Computed values

Compound & Case & experimental value & Functional & Volume [Å^3/atom] \\
\hline
D019 Ti₃Al & pressure: 1.5 GPa & Ti3Al (P63/mmc) at ambient pressure: volume 16.72 Å³/atom (300 K, diffraction) & GGA-PBEsol & 15.9 \\